{"compound": "Ba4SbN", "space_group": "C2/c", "method": "r2SCAN+rVV10", "electrons outside the atoms per formula unit": 0.02}
{"compound": "MgCdTe2", "space_group": "R3m", "method": "DFT (r2SCAN)", "net magnetic moment [μB per atom]": 0.00}
{"compound": "Cu5Cr2O10", "space_group": "P-1", "method": "r2SCAN+U", "nearest neighbours (Cr–O) [Å]": 1.63, "nearest neighbours (Cu–O) [Å]": 1.90}
{"compound": "RbCoO6I", "space_group": "P312", "method": "DFT-PBEsol", "remark": "without LO-TO splitting", "highest zone-center phonon frequency [cm⁻¹]": 679}
{"compound": "C10H8O2", "space_group": "P-1", "method": "r2SCAN+rVV10", "electron density of states mass [m_e]": 7.2, "effective density of conduction states at 300 K [per cm³]": 4.9e+20, "distance to the next conduction band [eV]": 0.07, "hole mass [m_e]": 12, "hole density of states mass [m_e]": 16, "effective density of valence states at 300 K [per cm³]": 1.6e+21}
{"compound": "YRu3B2", "space_group": "P6/mmm", "method": "DFT-PBEsol", "volume [Å³ per atom]": 12.9, "experiment": "volume 13.13 Å³/atom (diffraction)"}
{"compound": "Rb2CaCuF6", "space_group": "P4/mmm", "method": "hybrid DFT (HSE06)", "calculated least direct gap [eV]": 4.16}
{"compound": "Na2ThGeS4", "space_group": "P2/m", "method": "DFT (r2SCAN)", "electrons per atom (filled shells, S 3p)": 4.7, "band centre from the valence band top (filled shells, S 3p) [eV]": -2.33}
{"compound": "stannite-type copper magnesium tin selenide", "system": "v_Se^{×}, Se-rich", "method": "DFT (r2SCAN)", "formation energy [eV]": 2.08}
{"compound": "Ba2VN3", "space_group": "Cmce", "method": "r2SCAN+rVV10", "density [g/cm³]": 5.59, "energy above competing phases [meV/atom]": -183, "cohesive energy [eV/atom]": 5.32}
{"compound": "Sc6Ru5", "space_group": "Immm", "method": "DFT (r2SCAN)", "elastic constant (C11) [GPa]": 188, "elastic constant (C12) [GPa]": 67.8, "elastic constant (C13) [GPa]": 127, "elastic constant (C22) [GPa]": 221, "elastic constant (C23) [GPa]": 65.8, "elastic constant (C33) [GPa]": 174}
{"compound": "Ba2LaFe2O7", "space_group": "I4/mmm", "method": "r2SCAN+U", "field gradient Vzz (Ba) [×10²¹ V/m²]": 1.00, "field gradient's asymmetry (Ba)": 0.00, "quadrupole coupling size (Ba) [MHz]": 5.71, "highest NQR line (Ba) [MHz]": 2.85, "field gradient Vzz (La) [×10²¹ V/m²]": 0.09, "field gradient's asymmetry (La)": 0.00}
{"compound": "Nb2CrFe", "space_group": "Fm-3m", "method": "r2SCAN+SOC", "orbital moments (spins along c, Cr) [μB]": -0.004, "orbital moments (spins along a, Cr) [μB]": -0.006}
{"compound": "KFePt3O8", "space_group": "Cm", "method": "DFT (r2SCAN)", "mean Bader basin volume (K) [Å³]": 18.6, "mean Bader basin volume (Fe) [Å³]": 7.8, "mean Bader basin volume (Pt) [Å³]": 12.7, "mean Bader basin volume (O) [Å³]": 11.6}
{"compound": "Al10Si2O19", "space_group": "Pm", "method": "hybrid DFT (HSE06)", "calculated band gap [eV]": 5.54}
{"compound": "Ca4GeSe5", "space_group": "P2_1/m", "system": "(001) slab", "method": "r2SCAN+rVV10", "surface ionization energy [eV]": 5.26}
{"compound": "Ti2Au2In", "space_group": "P4/mbm", "method": "DFT (r2SCAN)", "log moment slope with log volume": 2.05, "hydrostatic bulk modulus [GPa]": 129}
{"compound": "Cs2RbMgCl5", "space_group": "Immm", "method": "r2SCAN+rVV10", "nearest neighbours (Mg–Cl) [Å]": 2.46, "nearest neighbours (Cs–Cl) [Å]": 3.38, "nearest neighbours (Rb–Cl) [Å]": 3.57}
{"compound": "largely disordered Ni3La on amorphous ZrO2 with 7 O/nm² between them", "method": "r2SCAN with HSE06 band edges", "remark": "a learned potential made the glass; doubtful", "hole barrier [eV]": 3.933}
{"compound": "Y2Pd", "space_group": "I4/mcm", "system": "(312) surface", "method": "DFT (r2SCAN)", "work function [eV]": 2.93}
{"compound": "Cs3AgF5", "space_group": "P4/mbm", "method": "DFT (r2SCAN)", "distance to the next valence band of its spin [eV]": 0.00, "distance to the valence top of the other spin [eV]": 0.35}
{"compound": "MnGaMoO6", "space_group": "P4_2nm", "method": "r2SCAN+U", "electrons per atom (filled shells, Mn 3d)": 4.7, "band centre from the valence band top (filled shells, Mn 3d) [eV]": -4.83, "electrons per atom (filled shells, Ga 4s)": 0.5, "band centre from the valence band top (filled shells, Ga 4s) [eV]": -6.92, "electrons per atom (filled shells, Ga 4p)": 0.7, "band centre from the valence band top (filled shells, Ga 4p) [eV]": -5.15}
{"compound": "RhAsP", "space_group": "P2_1/c", "system": "calculated at 300 K", "method": "DFT (r2SCAN)", "frequency below which heat is carried in 100 nm grains (50%) [cm-1]": 117, "frequency below which heat is carried in 100 nm grains (90%) [cm-1]": 190}
{"compound": "Sr3SbAs", "space_group": "P2_1/c", "method": "r2SCAN+SOC", "valence spin splitting [meV]": 0.00, "valence spin splitting coefficient α [eV Å]": 0.00, "conduction spin splitting [meV]": 0.00, "conduction spin splitting coefficient α [eV Å]": 0.00}